Simulation summary

Formula & Space group & System & Theory & Remark & Result & experimental value \\
\hline
Hf$_6$IrSn & R$\bar{3}$ & - & DFT (r2SCAN) & - & absorption cross section per unit volume of a small sphere in water from 400 to 700 nm 14 μm²/μm³; absorption cross section per unit volume of a small sphere in water from 700 to 1350 nm 4.7 μm²/μm³ & - \\
Ta3MoNi2 & Fmm2 & (101) surface, no spin & DFT (r2SCAN) & - & γ$_{surf}$ 2.9 J m⁻² & - \\
Mg4PdIn3 & P4/mmm & - & DFT (r2SCAN) & - & ΔH$_f$ -0.3 eV atom⁻¹ & - \\
LiAgAsCl6 & C2 & - & DFT (r2SCAN) & without LO-TO splitting & ω$_{max}$(Γ) 341 cm^-1 & - \\
Ti$_4$NbNi$_5$Sn$_5$ & R3m & - & DFT (r2SCAN) & - & optical reflectivity R at 450 nm 52 %; optical reflectivity R at 550 nm 56 %; optical reflectivity R at 633 nm 55 %; optical reflectivity R at 650 nm 55 % & - \\
Cu$_3$TiTe$_4$ & P$\bar{4}$3m & - & DFT (r2SCAN) & - & cell volume per atom 26 A^3/atom & - \\
Ca$_3$Ge$_2$P$_4$ & P2$_1$/c & point defect H$_\text{i}$ & hybrid DFT (HSE06) & - & transition level ε(+/−) measured from the VBM 1.17 eV; transition level ε(+/−) measured down from the CBM 0.20 eV & - \\
Cu2InBSe4 & I-4 & Cu vacancy, site 2c at 0 0.5 0.25 & DD-RSH-CAM & - & acceptor ionization energy (0/−) 0.09 eV; transition level ε(0/−) measured down from the CBM 2.03 eV & - \\
FeB-type manganese monoboride & Pnma & - & DFT (r2SCAN) & - & bulk modulus B$_0$ 271 GPa & - \\
BiTeCl & P63mc & - & r²SCAN+rVV10 & - & energy above hull (E$_{hull}$) 0.0 meV per atom; cohesive energy 2.84 eV atom⁻¹; density ρ 6.23 g cm⁻³; energy of formation including the spin-orbit interaction -0.641 eV atom⁻¹ & formation enthalpy -165 kJ/mol (at 298 K, from vapour pressures) \\
Sr₂ZnIrO₆ & I4/m, No. 87 & - & DFT (r2SCAN) & - & vibrational free energy at 50 K 55 meV per atom; vibrational free energy at 100 K 53 meV per atom; vibrational free energy at 200 K 41 meV per atom; vibrational free energy at 298 K 20 meV per atom; vibrational free energy at 600 K -82 meV per atom; vibrational free energy at 1000 K -275 meV per atom & - \\
TiW$_2$Co$_9$ & R$\bar{3}$m & - & DFT (r2SCAN) & - & G-modulus 128 GPa; Young's modulus (Y) 330 GPa & - \\